[PBEsol] V3Ta5 (space group P4/mmm): volume = 16 Å³ per atom
[PBEsol] ScCuS2 (space group P3m1): volume = 18 Å³ per atom [measured: volume 18.40 Å³/atom (diffraction)]